Task: estimate the r2SCAN meta-GGA result for Zr$_6$H$_7$ in R3m.
Answer: magnetic moment 0.08 μ_B/atom

Task: estimate the r2SCAN meta-GGA result for SrCd$_5$Zn$_2$ in Immm.
Answer: magnetic moment 0.00 μ_B/atom

Q: What does r2SCAN meta-GGA give for BSeS in Aea2?
A: The magnetic moment is 0.00 μ_B/atom.

Task: estimate the r2SCAN+U result for K$_2$Ni$_2$CoF$_9$ in P3m1.
Answer: magnetic moment 0.00 μ_B/atom

Task: estimate the DFT (PBE) result for CsWF$_7$ in R3m.
Answer: magnetic moment 0.00 μ_B/atom

Q: What does r2SCAN meta-GGA give for Na$_2$Mn$_5$Sb$_4$ in R$\bar{3}$m (remark: the magnetic order is undecided)?
A: The magnetic moment is 0.45 μ_B/atom.

Task: estimate the r2SCAN meta-GGA result for CuCr4VS8 in Cm.
Answer: magnetic moment 0.00 μ_B/atom

Task: estimate the r2SCAN meta-GGA result for Li4Sc2Si2O9 in P1.
Answer: magnetic moment 0.00 μ_B/atom

Q: What does r2SCAN meta-GGA give for Zr$_2$Cu$_2$In in P4/mbm?
A: The magnetic moment is 0.00 μ_B/atom.

Task: estimate the r2SCAN+D4 result for PCl5 in Pbcm.
Answer: magnetic moment 0.00 μ_B/atom

Task: estimate the r2SCAN+rVV10 result for Gd$_2$SBr$_2$ in R$\bar{3}$m.
Answer: magnetic moment 0.00 μ_B/atom

Q: What does DFT (PBE) give for Sr2FeMoO6 in Fm-3m?
A: The magnetic moment is 0.40 μ_B/atom.
When Sr2FeMoO6 (B-site ordered double perovskite, I4/m) is measured, the saturation moment per atom is 0.35 μB (powder, 5 K, SQUID magnetometry).

Task: estimate the r2SCAN meta-GGA result for CuIrS$_3$ in Cmc2$_1$.
Answer: magnetic moment 0.00 μ_B/atom

Task: estimate the r2SCAN+rVV10 result for PbSO$_3$ in Pnma.
Answer: magnetic moment 0.00 μ_B/atom

Task: estimate the DFT (PBE) result for Na$_2$EuHg$_2$ in P$\bar{3}$m1.
Answer: magnetic moment 0.00 μ_B/atom

Q: What does r2SCAN+U give for CrOF$_2$ in I4$_1$/amd (remark: the magnetic order is undecided)?
A: The magnetic moment is 0.50 μ_B/atom.

Q: What does optB86b-vdW give for 4Hc-TaSe2 in P63mc?
A: The magnetic moment is 0.00 μ_B/atom.

Q: What does r2SCAN+rVV10 give for GdPtSb in F-43m?
A: The magnetic moment is 0.00 μ_B/atom.

Q: What does r2SCAN meta-GGA give for NbCoSn in F$\bar{4}$3m?
A: The magnetic moment is 0.00 μ_B/atom.

Task: estimate the r2SCAN meta-GGA result for KGaMo$_2$O$_8$ in P$\bar{3}$m1.
Answer: magnetic moment 0.00 μ_B/atom

Q: What does r2SCAN+rVV10 give for Cs$_2$AuF in Cmcm?
A: The magnetic moment is 0.00 μ_B/atom.

Q: What does r2SCAN meta-GGA give for Gd$_3$O$_4$F in R$\bar{3}$m?
A: The magnetic moment is 0.00 μ_B/atom.

Q: What does r2SCAN meta-GGA give for Ca$_2$AlSi$_2$ in Cmcm?
A: The magnetic moment is 0.00 μ_B/atom.

Q: What does r2SCAN+rVV10 give for Ag$_3$SBr in Pm$\bar{3}$m?
A: The magnetic moment is 0.00 μ_B/atom.